r2SCAN run on FeCo2GaN in P4/mmm finished: largest sphere-integrated spin magnetisation = 2.13 μB
r2SCAN run on Cu₃InTiS₄ in P2₁/m finished: electronic band gap at the r2SCAN level without SOC = 1.37 eV
r2SCAN run on Ag6Zn12Al in R-3 finished: ΔEf = 0.0 eV/atom
r2SCAN run on Hf3Rh4Cu in Pmmm (remark: metallic, and in good metals electrons carry most of the heat) finished: bulk/shear modulus ratio = 2.64, longitudinal elastic wave velocity (vl) = 4.78 km s⁻¹, S-wave velocity VS = 2.40 km s⁻¹, average speed of sound = 2.69 km s⁻¹, TD = 318 K, minimum lattice contribution to the thermal conductivity = 0.84 W/m-K
BEEF-vdW run on AsSb₂Te₄ in R3̄m finished: electronic density of states near the Fermi level (within about 0.2 eV) = 0.557 states/eV per atom, C11 = 33.17 GPa, C12 = 48.69 GPa, C13 = 16.17 GPa, C33 = 23.63 GPa, C44 = 1.50 GPa
self-consistent phonons (a learned potential corrected by r2SCAN, on DFT's structure as the potential relaxed it when warm) run on Ag₂GaBS₄ in I4̄ finished: dynamical stabilization temperature (SCPH, r2SCAN-corrected potential) = 0.0 K, SCPH anharmonicity σ at T = 300 K excluding zero-point fluctuations (interatomic potential corrected to the r2SCAN level) = 0.25, static frequency of the softest cell-doubling mode at 300 K (SCPH, r2SCAN-corrected potential) = 34 1/cm, static frequency of the lowest Γ-point optical phonon at 300 K from SCPH with an r2SCAN-corrected potential = 34 1/cm, static frequency of the softest zone-centre optic mode, when that mode is polar, from SCPH at 300 K using an r²SCAN-corrected interatomic potential = 34 1/cm, static ω_min in the supercell (SCPH, r2SCAN-corrected ML potential, T = 300 K) = 27 1/cm
r2SCAN run on Ca₄LaIn₅ in P4/mmm finished: unscreened intraband plasma energy = 4.84 eV, lowest unscreened intraband plasma energy over electric-field directions = 4.23 eV, lowest plasmon frequency = 11.42 eV, plasmonic quality factor −ε1/ε2 at 633 nm = 0.55, solar-weighted absorptance of an optically thick sample = 36 %, daylight transmittance of a 10 nm film = 30 %
r2SCAN+rVV10 run on ditungsten boride (211) on top of neodymium disulfide (100) finished: closest atomic contact across the interface = 2.44 Å, interface dipole potential step ΔV = 0.29 eV
r2SCAN+rVV10 run on C7H9N in Fdd2 finished: conduction-band effective mass = 4.40 m₀
r2SCAN+rVV10 run on PtAuInTe3 in Cmcm finished: reflectance at a wavelength of 450 nm = 60 %, reflectance at a wavelength of 550 nm = 57 %, reflectance at a wavelength of 633 nm = 63 %, reflectance at a wavelength of 650 nm = 64 %
r2SCAN+rVV10 run on Pb6LaO7Cl in C2/m finished: layer thickness between outermost atomic planes = 7.49 Å, layer-to-layer distance in the crystal = 8.25 Å, shortest interatomic distance between layers = 3.83 Å
LDA run on NiPdIn₄ in P4/mmm (remark: doubtful: it includes the strain energy of another functional's geometry) finished: ΔEf = -0.3 eV/atom
r2SCAN run on Fe₄Ni₅Zn in P4/mmm finished: ΔEf = -0.1 eV/atom
r2SCAN+rVV10 run on ZrCrSb in Pnma finished: magnetic moment per atom = 0.0 μB per atom
r2SCAN run on orthorhombic bismuth metasilicate in Cmc2₁, neutral vacant O site, site 8b at 0.25 0.49 0.22, O-rich finished: unrelaxed formation energy E_f = 4.22 eV, change in total magnetization = 0.0 μB
r2SCAN run on Li₄(OH)₃Cl in P2₁/m finished: RMS atomic displacement (H, a axis, 298 K) = 0.195 Å, u_rms(H) along b at 298 K = 0.205 Å, u_rms of H along c at 298 K = 0.191 Å, RMS atomic displacement (Cl, a axis, 298 K) = 0.155 Å, u_rms(Cl) along b at 298 K = 0.141 Å, u_rms of Cl along c at 298 K = 0.129 Å
HSE06 with spin–orbit coupling run on InAl3P4 in P-43m, holes finished: maximum power factor divided by relaxation time at 300 K = 20 ×10¹⁰ W/(m K² s), maximum power factor divided by relaxation time at 600 K = 58 ×10¹⁰ W/(m K² s), maximum power factor divided by relaxation time at 900 K = 100 ×10¹⁰ W/(m K² s)
r2SCAN shifted to the HSE06 gap run on ErTmO2(CN2) in P3m1 finished: n(0) = 1.95, electronic contribution to the dielectric constant = 3.79, real part of the complex refractive index at 589 nm = 1.98, long-wavelength birefringence = 0.334, birefringence Δn at 589 nm = 0.364, Abbe number (νd) = 40
r2SCAN run on YScN₂ in P4/mmm, 1 + 1 superlattice finished: crystallographic density Dx = 5.102 g/cc, avg. NN distance rNN = 2.357 Å, length of lattice vector a = 3.343 Å, lattice parameter c = 4.715 Å, average nearest-neighbor distance around Sc (CN = 6) = 2.362 Å, average nearest-neighbor distance around Y (CN = 6) = 2.362 Å
HSE06 run on KNaNbOF5 in P4/nmm finished: electronic contribution to the dielectric constant = 1.99, refractive index = 1.41, double refraction = 0.055, sub-bandgap reflectance = 0.029, high-frequency polarizability α∞ = 8.83 Å³ per formula unit
LDA+U run on vanadium dioxide in Fm3̄m finished: average volume per atom = 9 A^3/atom [expt.: VO2 (P21/c): volume = 9.84 Å³/atom (diffraction)]
r2SCAN run on Ag₄MnSe₄ in I4̄2m finished: number of electrons in occupied 4d states per Ag atom = 9.8, occupied Ag 4d band centre relative to EF = -3.97 eV, number of electrons in occupied 3d states per Mn atom = 5.4, occupied Mn 3d band centre relative to EF = -2.95 eV, number of electrons in occupied 4p states per Se atom = 4.7, occupied Se 4p band centre relative to EF = -2.96 eV
HSE06 run on GeₓZn₁₋ₓTe (x = 0.933) in R3m, substitutionally disordered alloy finished: band gap from the valence band maximum to the conduction band edge near k = (0.37, 0, 0.44) = 1.11 eV, gap from the valence-band maximum to the conduction-band edge at zone-boundary k = (0, 0, 1.5) = 1.25 eV
r2SCAN run on Y₂Ru₂Sn₂C in C2/m finished: ε″ (interband, 0.5 eV) = 38, ε″ (interband, 0.75 eV) = 32, ε″ (interband, 1 eV) = 26, ε″ (interband, 1.25 eV) = 18, ε″ (interband, 1.5 eV) = 16, ε″ (interband, 2 eV) = 14